First-principles data

Formula; Space group; Case; lab value; Functional; Remark; Volume [Å³/atom]
orthorhombic Al7InN2As6; Pmm2, #25; -; -; r²SCAN-L; -; 19.7
tetragonal ZnAuCd2Ba; I4mm, #107; -; -; rev-vdW-DF2; -; 25.2
cubic CdMgGe; F-43m, #216; uniaxial strain ∥ [111]: +0.75%; -; HISS; doubtful: the result may have an error that comes from the set-up or the analysis; 22.0
orthorhombic MoNb11; Cmmm, #65; -; -; DFT-r2SCAN; -; 17.8
monoclinic Bi2Ca6AsP; P21/c, #14; -; -; r²SCAN+rVV10; -; 31.6
hexagonal Y3Rh9Si2Bi3; P-62m, #189; -; -; DFT-r2SCAN; -; 17.7
Cd2Hg4S3Se3; Cm; -1.6% biaxial strain in the (100) plane; -; Stillinger-Weber (force field); -; 26.1
trigonal Sn11C; P3m1, #156; -; -; optB88-vdW; -; 33.1
tetragonal Ni4La5BaB4ON5; P4/mmm, #123; -; -; r²SCAN+rVV10; -; 14.2
tetragonal Cu4Te2SI; I-42m, #121; -; -; DFT-r2SCAN; -; 23.2
LaY4Al2; R-3m; -; -; SevenNet-l3i5 (machine-learned potential); -; 28.2
tetragonal HgKRbO2; I4mm, #107; -; -; DFT-r2SCAN; -; 23.0
rhombohedral W2V2O11; R-3m, #166; -; -; HSE06+D3; -; 14.0
monoclinic iron(III) niobate; C2/m, #12; -; volume = 12.11 Å³/atom (diffraction); r²SCAN+U; -; 12.8
HfCu2; P6/mmm; +1.5% biaxial strain in the (0001) plane; -; DFT-r2SCAN; -; 15.0
triclinic C10H9Cl2N3O5; P-1, #2; -; -; r²SCAN+rVV10; -; 10.0
SrTi2O5; C2; -; SrTi2O5 (Cmm2): volume = 24.65 Å³/atom (diffraction); DFT-r2SCAN; -; 12.2
monoclinic In5Pt2Y4; P2/m, #10; -; -; DFT-r2SCAN; -; 24.4
rhombohedral Si5Ge3Sn2; R3m, #160; under 4 GPa pressure; -; DFT-r2SCAN; -; 22.5
orthorhombic NiPt; Pmmn, #59; -; -; SevenNet-l3i5 (machine-learned potential); -; 13.3
monoclinic La4SbP2S; P2/m, #10; -; -; DFT-HSE06; -; 28.8
trigonal ULi2I6; P-31c, #163; -; -; r²SCAN+rVV10; -; 36.1
orthorhombic Ru8Ca4SrBaSi8; Amm2, #38; -; -; DFT-r2SCAN; -; 20.0
orthorhombic PtY2La; Pnma, #62; -; -; DFT-r2SCAN; -; 29.7